Simulation summary

- indium gallium arsenide (InGa5As6) (#156): GGA-PBEsol atomic volume 23.6 Å^3/atom
- chalcopyrite BeSiN2 (I-42d): GGA-PBEsol atomic volume 8.4 Å^3/atom [experiment: BeSiN2 (Pna21): volume = 8.36 Å³/atom (diffraction)]
- HSF (P212121): PBEsol+D3(BJ) (remark: doubtful: it relaxed to a cell whose proportions differ from the given one's by over 8%) atomic volume 10.8 Å^3/atom
- ThCr2Si2-type SrPd2Sb2 (I4/mmm): r2SCAN+rVV10 atomic volume 23.4 Å^3/atom
- barium aluminum zirconium oxide (BaAl2ZrO6) (#155): r2SCAN+rVV10 atomic volume 10.8 Å^3/atom
- ClInO3Sr2 (#129): SCAN+rVV10 atomic volume 17.3 Å^3/atom
- GeTe2 (#164): HISS atomic volume 26.8 Å^3/atom
- Sr4TeSe3 (R-3m): optPBE-vdW atomic volume 33.0 Å^3/atom
- AsSb31Si16Zn16 (#5): HSEsol atomic volume 26.6 Å^3/atom
- AsLaTe (#62): r2SCANh atomic volume 28.8 Å^3/atom [experiment: volume = 28.05 Å³/atom (153 K, diffraction)]
- titanium tantalum sulfide (Ti3TaS8) (#166): r2SCAN+rVV10 atomic volume 19.8 Å^3/atom
- intermetallic CoPt3Ni4 (#123): GGA-PBEsol atomic volume 12.3 Å^3/atom
- Gd2Ru3Pt (R-3m): SevenNet-0 (machine-learned potential) atomic volume 18.5 Å^3/atom
- Cs4MgCdSn2 (C2/m), C2/m order with 33% unlike pairs: GGA-PBEsol atomic volume 44.8 Å^3/atom
- PbSe3TeZn3 (#6): HSE atomic volume 27.4 Å^3/atom
- sodium molybdenum oxide (Na2Mo2O7) (#64): r²SCAN atomic volume 14.2 Å^3/atom
- manganese protactinium selenide (Mn3PaSe6) (#146): r²SCAN atomic volume 24.0 Å^3/atom
- titanium molybdenum rhenium sulfide (Ti4Mo13Re3S32) (#160): r²SCAN atomic volume 18.2 Å^3/atom
- tantalum iron silicide (TaFeSi) (#189): r²SCAN atomic volume 13.6 Å^3/atom
- thallium barium platinum oxide (Tl2BaPtO4) (#119): r²SCAN atomic volume 17.7 Å^3/atom
- SiRu2O6 (P-31m): HSEsol atomic volume 8.8 Å^3/atom
- intermetallic SrCa5Pd6 (#71): r²SCAN atomic volume 22.2 Å^3/atom
- TiIr (P4/mmm), -1.6% uniaxial strain along [001]: WC atomic volume 14.6 Å^3/atom [experiment: unstrained TiIr (P4/mmm): volume = 15.21 Å³/atom (diffraction)]
- intermetallic BaPt (#194): GGA-PBEsol atomic volume 29.2 Å^3/atom [experiment: volume = 30.01 Å³/atom (293 K, diffraction)]
- manganese aluminum silicide (MnAlSi2) (#36): r²SCAN atomic volume 13.1 Å^3/atom
- C4H11BBrF4N (#11): r2SCAN+rVV10 atomic volume 9.0 Å^3/atom [experiment: volume = 9.54 Å³/atom (115 K, diffraction)]
- intermetallic YZrZn2 (#123): r2SCAN+SOC atomic volume 20.3 Å^3/atom
- BiLi3SSe3 (#8): r²SCAN atomic volume 25.0 Å^3/atom
- C3Ge3Nb4W2 (#15): r²SCAN atomic volume 13.9 Å^3/atom
- PbCe2ThGe4O16 (P1): r²SCAN atomic volume 12.1 Å^3/atom
- intermetallic Ni8Sn (#139), under biaxial strain of +3% in the (001) plane: HSE03 (remark: doubtful: the cell isn't fully relaxed) atomic volume 12.4 Å^3/atom
- intermetallic Zr2Zn3Al (#166): r²SCAN atomic volume 16.8 Å^3/atom